Within r2SCAN+rVV10, hexagonal cesium cadmium tribromide is found to have a net spin moment of 0.0 μB per atom. Within DFT (PBE), TaW2Nb [Pmmm] is found to have an E_f of -0.1 eV/atom. cubic LiCoSc2 [Fm-3m, cubic] was studied in WC, where its E_f equals -0.2 eV/atom. Within r2SCAN+U, orthorhombic Sr5FeCr2O8 [Pmmm, orthorhombic] is found to have a volume of 15 Å^3/atom. beta-LiAg [Pm-3m, cubic] was studied in PET-OMat-S (machine-learned potential) (remark: without LO-TO splitting), where its highest-frequency Γ mode without LO–TO splitting equals 307 cm⁻¹. Within HSE06 hybrid DFT, orthorhombic ordered GeSe0.5S0.5 [Pmc21, orthorhombic] is found to have a calculated E_g (direct) of 1.63 eV, a density of 4.63 g/cm3 and an E_hull (compound itself excluded from the hull) of 63 meV/atom. Experimentally, GeSe0.5S0.5 (alloy, Pnma) has a smallest direct gap of 1.38 eV (polarised absorption and photoreflectance). orthorhombic Ta4Mo7B8 [Immm, orthorhombic] was studied in DFT (PBE), where its E_f equals -0.6 eV/atom. CaMnO3 [Pnma] (double counting: following, kelvin: 600) was studied in PBEsol+DMFT at 600 K, paramagnetic, where its DMFT band gap in the paramagnetic phase equals 1.8 eV, its maximum single-axis long-lived local moment of the paramagnetic phase from DMFT equals 2.9 Bohr magnetons and its largest instantaneous local magnetic moment along one axis from DMFT equals 3.13 Bohr magnetons. Experiment gives CaMnO3 (Pnma) a band gap of 1.55 eV (onset of optical conductivity). cubic ordered Hf0.75Ti0.25NiSn [P-43m, cubic] was studied in PET-OMAD-S (machine-learned potential), where its volume equals 18 Å^3/atom. Within r2SCAN+D3, triclinic C5H8O4Se3 [P1, triclinic] is found to have a density of 2.42 g/cm3. Within r2SCAN meta-GGA, monoclinic LiMgMn3N3 [P21/m, monoclinic] is found to have a maximum local moment m_max of 3.38 Bohr magnetons, a μ_0M of 0.00 T and an abs(P(E_F)) of 0.0 %. Within DFT (PBE), orthorhombic VSbO5 [Amm2, orthorhombic] (remark: doubtful) is found to have an electron band mass of 0.41 m0. Within r2SCAN+rVV10, tetragonal lithium hexafluoroplumbate(IV) (Li2PbF6) [P42/mnm, tetragonal] is found to have a volume of 12 Å^3/atom. Within r2SCAN+rVV10, orthorhombic CsAgZrTe3 [Cmcm, orthorhombic] is found to have a density of 5.98 g/cm3, an E_hull (compound itself excluded from the hull) of 20 meV/atom and a cohesive energy E_c of 3.85 eV/atom. Within r2SCAN+D4, orthorhombic SiPH6I [Pmn21, orthorhombic] is found to have a density of 1.94 g/cm3 and an E_hull (compound itself excluded from the hull) of 33 meV/atom. Within DFT (PBEsol), C54-titanium disilicide (+2% biaxial (001) strain at constant perpendicular cell length) is found to have a DOS within ~0.2 eV of E_F of 0.366 states/eV per atom, an unscreened plasma energy averaged over polarisation directions of 4.992 eV, a direction-averaged ρλ of 12.83 10⁻¹⁶ Ω m², a strain energy of 11.93 meV/atom and an average in-plane stress (tensile positive) of 6.608 GPa. In the lab, unstrained TiSi2 (Fddd) shows a plasma energy of 4.2 eV (Drude fit to optical constants). hexagonal AcB6 [P6/mmm, hexagonal] was studied in r2SCAN, from the optical spectrum, where its plasma frequency of the Drude term equals 3.12 eV. Within rev-vdW-DF2, GeSn2C3 [P3m1] is found to have a volume of 15 Å^3/atom. Na2Pd4GeSb [Pmn21] was studied in r2SCAN meta-GGA, where its density equals 7.30 g/cm3, its E_hull (compound itself excluded from the hull) equals 82 meV/atom, its cohesive energy E_c equals 3.55 eV/atom and its N(E_F) equals 0.32 per eV per atom. tetragonal Sm2SbN [P4/nmm, tetragonal] was studied in r2SCAN meta-GGA, where its volume equals 24 Å^3/atom. Within PET-OMAD-S (machine-learned potential), monoclinic digallium trisulfide is found to have a G_VRH of 25.32 GPa, an aggregate Young's modulus Y (VRH) of 60.30 GPa, an isotropic Poisson ratio (VRH) of 0.191, an isotropic aggregate V_P of 4.250 km s⁻¹, an isotropic aggregate V_S of 2.627 km s⁻¹ and a Debye temperature Θ_D from the average sound velocity of 311.0 K. Within r2SCAN meta-GGA, Li2Gd2InSn [P-6m2] is found to have a volume of 24 Å^3/atom. Within a learned potential, in random cells that it relaxed and DFT didn't, rhombohedral LaIr2Al [R-3m, rhombohedral] (pair: Al Ir) is found to have a chemical ordering energy from an ML potential on its own optimized structures, without DFT reoptimization of 219 meV/atom. monoclinic Li2LaSbTe4 [C2, monoclinic] was studied in r2SCAN meta-GGA, where its volume equals 32 Å^3/atom.